Task: estimate the HSE result for Ga₂Li₂SeTe₃ in C2.
Answer: calculated band gap Eg 2.63 eV

Q: What does r2SCAN+rVV10 give for La₂PbBr₂ in R3̄m (non-spin-polarized)?
A: The calculated band gap Eg is 0.49 eV.

Experimentally, CdSe (P63mc) has a band gap of 1.7 eV (bulk).
Q: What does HSE give for CdSe in Pa-3?
A: The calculated band gap Eg is 0.86 eV.

Task: estimate the DD-RSH-CAM result for VAlO₄ in Cmcm.
Answer: calculated band gap Eg 6.53 eV

Q: What does GW (G₀W₀@HSE06) give for half-Heusler NiZrGe in F4̄3m (+3% equibiaxial strain in (001), other strain components zero)?
A: The calculated band gap Eg is 1.21 eV.

Task: estimate the r²SCAN result for LiLa2NbO6 in P21/c (+1% biaxial strain in the (001) plane).
Answer: calculated band gap Eg 3.90 eV

Q: What does HSE give for TiMo2Se2S4 in P3m1?
A: The calculated band gap Eg is 0.38 eV.

Task: estimate the GGA-PBEsol result for VHf₂C₂ in R3̄m.
Answer: calculated band gap Eg 0.00 eV

Q: What does HSE give for AlTlCu₂Se₄ in C2?
A: The calculated band gap Eg is 0.72 eV.

Task: estimate the r²SCAN result for the (101̄1) facet of ZrBe₂ in P6/mmm (9.2 Å thick film).
Answer: calculated band gap Eg 0.00 eV

Experimentally, unstrained IrTaGe (cubic half-Heusler (LiAlSi-type), F-43m) has a band gap of 1.64 eV (ceramic, 300 K, UV-vis diffuse reflectance).
Q: What does DD-PBE0 give for half-Heusler IrTaGe (biaxially strained by +1.6% in the (110) plane)?
A: The calculated band gap Eg is 1.16 eV.

Task: estimate the HSE result for ZnPdYGe₂ in I4̄m2 (using the YPdZnSi₂ cell parameters).
Answer: calculated band gap Eg 0.00 eV

Q: What does HSE give for MoSc₃N₄ in P2/c?
A: The calculated band gap Eg is 1.28 eV.

Task: estimate the HSE result for Cd5HgZn2Te8 in P3m1.
Answer: calculated band gap Eg 1.15 eV

Q: What does HSE give for ReCe₃N₆ in Cmc2₁?
A: The calculated band gap Eg is 0.00 eV.

Q: What does r²SCAN give for Sr3Ge4P6 in P21/m?
A: The calculated band gap Eg is 0.72 eV.

Task: estimate the r2SCAN+rVV10 result for C6H14Cl2FeNO5 in P-1.
Answer: calculated band gap Eg 1.98 eV

Task: estimate the r²SCAN result for Ti3Mn4Ge4 in Immm.
Answer: calculated band gap Eg 0.00 eV

Task: estimate the HSE result for CH₈N₃O₃P in P2₁.
Answer: calculated band gap Eg 7.29 eV

Q: What does HSE give for LaI in P63/mmc?
A: The calculated band gap Eg is 0.00 eV.

Task: estimate the r²SCAN result for Al₄PtNi in P4/mmm.
Answer: calculated band gap Eg 0.00 eV

Task: estimate the HSE06+D3(BJ) result for Pt₂HfSe₆ in C2/m (using the TiPt₂Se₆ cell parameters).
Answer: calculated band gap Eg 0.66 eV

Q: What does r²SCAN give for Ca2Ir3 in Immm?
A: The calculated band gap Eg is 0.00 eV.

In experiments on Al2Sr3O6 (Pa-3), the band gap is 6.3 eV.
Task: estimate the HSE result for Al₂Sr₃O₆ in P2₁2₁2.
Answer: calculated band gap Eg 5.32 eV